Simulation summary

With PBEsol ΔSCF, scaled to measurement, we obtain for Sr2Si5N8 (space group Pmn21) an estimated lowest 4f→5d absorption energy of Ce³⁺ of 2.90 eV. With r²SCAN+U ΔSCF, scaled to measurement, we obtain for LiCa4B3N6 (space group Im-3m) an estimated lowest 4f→5d absorption energy of Ce³⁺ of 2.52 eV.